DFT results

Calculations on rhombohedral ZnMgTeSe (R3m) (for T = 300 K) with r2SCAN+rVV10 yield a lattice thermal conductivity along the a axis of 15 W/m·K, a lattice thermal conductivity κl in the b direction of 15 W/m·K and a lattice thermal conductivity along [001] of 11 W/m·K.
Calculations on Zn4Te3Se (P-43m) (at 300 K) with r2SCAN+rVV10 yield a lattice contribution to the thermal conductivity of 13 W/m·K, a lattice thermal conductivity κl in the absence of isotopic disorder of 14 W/m·K, a lattice contribution to the thermal conductivity with 100 nm grains of 5.6 W/m·K, a lattice thermal diffusivity (D_lat) of 9.0 mm²/s, a CV of 1.49 MJ/(m³ K) and an anharmonic phonon line width in % of frequency (heat-capacity-weighted average) of 1.0.
With DFT-r2SCAN, we obtain for La4O4Se2S (Amm2) (at 300 K) a lattice contribution to the thermal conductivity of 4.0 W/m·K, a lattice thermal conductivity κl in the absence of isotopic disorder of 4.0 W/m·K, a lattice contribution to the thermal conductivity with 100 nm grains of 3.0 W/m·K, a lattice thermal diffusivity (D_lat) of 2.2 mm²/s, a CV of 1.79 MJ/(m³ K) and an anharmonic phonon line width in % of frequency (heat-capacity-weighted average) of 2.1.
With DFT-r2SCAN, we obtain for rhombohedral IrSc3O6 (R-3) (for T = 300 K) a lattice thermal conductivity along the a axis of 12 W/m·K, a lattice thermal conductivity κl in the b direction of 12 W/m·K and a lattice thermal conductivity along [001] of 12 W/m·K.
Measurements on InSe (γ, R3m) find a thermal conductivity of 8.5 W/(m K) (in the basal plane). With r2SCAN+rVV10, we obtain for β-InSe (for T = 300 K) a lattice contribution to the thermal conductivity of 8.5 W/m·K, a lattice thermal conductivity κl in the absence of isotopic disorder of 8.7 W/m·K, a lattice contribution to the thermal conductivity with 100 nm grains of 4.3 W/m·K, a lattice thermal diffusivity (D_lat) of 6.3 mm²/s, a CV of 1.35 MJ/(m³ K) and an anharmonic phonon line width in % of frequency (heat-capacity-weighted average) of 0.90.
With DFT-r2SCAN, we obtain for tetragonal CaNa2P4O12 (P4/nbm) (for T = 600 K) a lattice thermal conductivity along the a axis of 1.7 W/m·K, a lattice thermal conductivity κl in the b direction of 1.7 W/m·K and a lattice thermal conductivity along [001] of 1.6 W/m·K.
Calculations on orthorhombic CaSr2As2 (Ibam) (for T = 300 K) with r2SCAN+rVV10 yield a lattice thermal conductivity along the a axis of 1.8 W/m·K, a lattice thermal conductivity κl in the b direction of 1.3 W/m·K and a lattice thermal conductivity along [001] of 1.7 W/m·K.
With DFT-r2SCAN, we obtain for trigonal ZnS (P3m1) (for T = 600 K) a lattice contribution to the thermal conductivity of 11 W/m·K, a lattice thermal conductivity κl in the absence of isotopic disorder of 11 W/m·K, a lattice contribution to the thermal conductivity with 100 nm grains of 5.8 W/m·K, a lattice thermal diffusivity (D_lat) of 5.3 mm²/s, a CV of 2.06 MJ/(m³ K) and an anharmonic phonon line width in % of frequency (heat-capacity-weighted average) of 4.1.
Calculations on aragonite-type NdBO3 (for T = 300 K) with DFT-r2SCAN yield a lattice contribution to the thermal conductivity of 3.8 W/m·K, a lattice thermal conductivity κl in the absence of isotopic disorder of 4.3 W/m·K, a lattice contribution to the thermal conductivity with 100 nm grains of 3.0 W/m·K, a lattice thermal diffusivity (D_lat) of 1.6 mm²/s, a CV of 2.34 MJ/(m³ K) and an anharmonic phonon line width in % of frequency (heat-capacity-weighted average) of 2.9.
With r2SCAN+U, we obtain for In2MoSbO8 (Cmmm) (at 600 K) a lattice contribution to the thermal conductivity of 11 W/m·K, a lattice thermal conductivity κl in the absence of isotopic disorder of 11 W/m·K, a lattice contribution to the thermal conductivity with 100 nm grains of 7.9 W/m·K, a lattice thermal diffusivity (D_lat) of 3.4 mm²/s, a CV of 3.14 MJ/(m³ K) and an anharmonic phonon line width in % of frequency (heat-capacity-weighted average) of 3.0.
With r2SCAN+rVV10, we obtain for orthorhombic Ca5Te4Se (Immm) (for T = 300 K) a lattice contribution to the thermal conductivity of 7.0 W/m·K, a lattice thermal conductivity κl in the absence of isotopic disorder of 7.2 W/m·K, a lattice contribution to the thermal conductivity with 100 nm grains of 3.8 W/m·K, a lattice thermal diffusivity (D_lat) of 5.4 mm²/s, a CV of 1.30 MJ/(m³ K) and an anharmonic phonon line width in % of frequency (heat-capacity-weighted average) of 1.7.
Calculations on tetragonal CoSr2N2 (I4/mmm) (for T = 600 K) with DFT-r2SCAN yield a lattice thermal conductivity along the a axis of 3.1 W/m·K, a lattice thermal conductivity κl in the b direction of 3.1 W/m·K and a lattice thermal conductivity along [001] of 4.6 W/m·K.
Calculations on CoV3O8 (P1) (at 300 K) with r2SCAN+U yield a lattice contribution to the thermal conductivity of 3.9 W/m·K, a lattice thermal conductivity κl in the absence of isotopic disorder of 3.9 W/m·K, a lattice contribution to the thermal conductivity with 100 nm grains of 2.9 W/m·K, a lattice thermal diffusivity (D_lat) of 1.5 mm²/s, a CV of 2.65 MJ/(m³ K) and an anharmonic phonon line width in % of frequency (heat-capacity-weighted average) of 3.9.
In experiments on KBr (Fm-3m), the thermal conductivity is 3.4 W/(m K) (300 K). With r2SCAN+rVV10, we obtain for KBr (Pm-3m) (at 300 K) a lattice contribution to the thermal conductivity of 1.5 W/m·K, a lattice thermal conductivity κl in the absence of isotopic disorder of 1.5 W/m·K, a lattice contribution to the thermal conductivity with 100 nm grains of 1.3 W/m·K, a lattice thermal diffusivity (D_lat) of 1.1 mm²/s, a CV of 1.34 MJ/(m³ K) and an anharmonic phonon line width in % of frequency (heat-capacity-weighted average) of 7.3.
With DFT-r2SCAN, we obtain for monoclinic ScY3S6 (P2_1/m) (for T = 300 K) a lattice thermal conductivity along the a axis of 3.0 W/m·K, a lattice thermal conductivity κl in the b direction of 4.5 W/m·K and a lattice thermal conductivity along [001] of 2.8 W/m·K.
Calculations on orthorhombic PdSrO3 (Cmcm) (for T = 300 K) with DFT-r2SCAN yield a lattice contribution to the thermal conductivity of 25 W/m·K, a lattice thermal conductivity κl in the absence of isotopic disorder of 26 W/m·K, a lattice contribution to the thermal conductivity with 100 nm grains of 15 W/m·K, a lattice thermal diffusivity (D_lat) of 9.4 mm²/s, a CV of 2.65 MJ/(m³ K) and an anharmonic phonon line width in % of frequency (heat-capacity-weighted average) of 0.64.
Calculations on triclinic CuAs2F12 (P-1) (for T = 300 K) with r2SCAN+rVV10 yield a lattice thermal conductivity κl in the b direction of 2.5 W/m·K.
With DFT-r2SCAN, we obtain for Gd2WO6 (P2/c) (at 600 K) a lattice thermal conductivity along the a axis of 2.2 W/m·K, a lattice thermal conductivity κl in the b direction of 2.8 W/m·K and a lattice thermal conductivity along [001] of 2.3 W/m·K.
Calculations on orthorhombic Ti2CaO4 (Cmcm) (for T = 600 K) with r2SCAN+U yield a lattice thermal conductivity along the a axis of 6.7 W/m·K, a lattice thermal conductivity κl in the b direction of 5.4 W/m·K and a lattice thermal conductivity along [001] of 5.2 W/m·K.
With r2SCAN+rVV10, we obtain for tetragonal La2BaSe4 (I-42d) (for T = 300 K) a lattice thermal conductivity along the a axis of 1.4 W/m·K, a lattice thermal conductivity κl in the b direction of 1.4 W/m·K and a lattice thermal conductivity along [001] of 1.5 W/m·K.
With DFT-r2SCAN, we obtain for 2-MnP4 (P-1) (at 600 K) a lattice thermal conductivity along the a axis of 27 W/m·K, a lattice thermal conductivity κl in the b direction of 24 W/m·K and a lattice thermal conductivity along [001] of 24 W/m·K.
Calculations on hexagonal WLa3O6Cl3 (P6_3/m) (for T = 600 K) with DFT-r2SCAN yield a lattice thermal conductivity along the a axis of 1.3 W/m·K, a lattice thermal conductivity κl in the b direction of 1.3 W/m·K and a lattice thermal conductivity along [001] of 2.8 W/m·K.
With r2SCAN+rVV10, we obtain for orthorhombic MnBa2As2 (Ibam) (for T = 600 K) a lattice contribution to the thermal conductivity of 0.96 W/m·K, a lattice thermal conductivity κl in the absence of isotopic disorder of 0.96 W/m·K, a lattice contribution to the thermal conductivity with 100 nm grains of 0.81 W/m·K, a lattice thermal diffusivity (D_lat) of 0.71 mm²/s, a CV of 1.35 MJ/(m³ K) and an anharmonic phonon line width in % of frequency (heat-capacity-weighted average) of 4.4.
Calculations on Mg3BN3 (P4/mmm) (at 300 K) with DFT-r2SCAN yield a lattice contribution to the thermal conductivity of 16 W/m·K, a lattice thermal conductivity κl in the absence of isotopic disorder of 16 W/m·K, a lattice contribution to the thermal conductivity with 100 nm grains of 11 W/m·K, a lattice thermal diffusivity (D_lat) of 5.7 mm²/s, a CV of 2.72 MJ/(m³ K) and an anharmonic phonon line width in % of frequency (heat-capacity-weighted average) of 2.1.
Calculations on orthorhombic CuSi2P3 (Imm2) (for T = 300 K) with DFT-r2SCAN yield a lattice thermal conductivity along the a axis of 37 W/m·K, a lattice thermal conductivity κl in the b direction of 27 W/m·K and a lattice thermal conductivity along [001] of 24 W/m·K.